Q: What does r2SCAN give for Sn2RbCl5 (I4/mcm, No. 140)?
A: The volume is 29.6 Å³ per atom.

Experimentally, unstrained PdSb (P63/mmc) has a volume of 20.10 Å³/atom (diffraction).
Q: What does LDA give for sudburyite (palladium antimonide) (P63/mmc, No. 194) ((0001) plane strained biaxially by +1%)?
A: The volume is 20.2 Å³ per atom.

Experimentally, BP (F-43m) has a volume of 11.68 Å³/atom (diffraction).
Task: estimate the GFN1-xTB (tight binding) result for boron phosphide (P63/mmc, No. 194) (remark: doubtful: it relaxed to a cell whose proportions differ from the given one's by over 8%).
Answer: volume 10.7 Å³ per atom

In experiments on SeO2 (P42/mbc), the volume is 14.75 Å³/atom (286 K, diffraction).
Task: estimate the r2SCAN+rVV10 result for selenium(IV) oxide (P42/mbc, No. 135).
Answer: volume 14.5 Å³ per atom

Q: What does PBE give for Al3Cu (I4/mmm, No. 139)?
A: The volume is 15.2 Å³ per atom.

Experimentally, unstrained RuTi (Pm-3m) has a volume of 14.42 Å³/atom (diffraction).
Task: estimate the PBEsol result for CsCl-type RuTi ((110) plane strained biaxially by +3%).
Answer: volume 14.6 Å³ per atom

Task: estimate the PBEsol result for YSc2InN4 (I-4m2) (-0.8% uniaxial strain along [110]).
Answer: volume 12.3 Å³ per atom

Task: estimate the MACE-MPA-0+D3(BJ) (machine-learned potential) result for ordered ZnS0.5Te0.5 (R3m, No. 160) ((0001) plane strained biaxially by +1.5%).
Answer: volume 24.1 Å³ per atom